Simulation summary

Hg2TaS2 [R-3m] by vdW-DF-cx -> cell volume per atom 21.4 A^3/atom
LiVWO6 [#8] by r2SCAN+rVV10 -> cell volume per atom 11.4 A^3/atom
Ca5Mn3O8 [#22] by r2SCAN+rVV10 -> cell volume per atom 12.5 A^3/atom
delafossite silver cobalt oxide [#166] by r2SCAN+U -> cell volume per atom 10.9 A^3/atom
monoclinic NaSbS2 [C2/c] by vdW-DF-cx -> cell volume per atom 23.5 A^3/atom; vs experimental value: NaSbS2 (P-1): volume = 23.95 Å³/atom (diffraction)
CsOsTeO6 [#91] by r2SCAN+rVV10 -> cell volume per atom 14.6 A^3/atom
fcc calcium by r²SCAN -> cell volume per atom 43.1 A^3/atom; vs experimental value: volume = 43.63 Å³/atom (299 K, diffraction)
La2InSe4Br [#12] by r2SCAN+rVV10 -> cell volume per atom 26.7 A^3/atom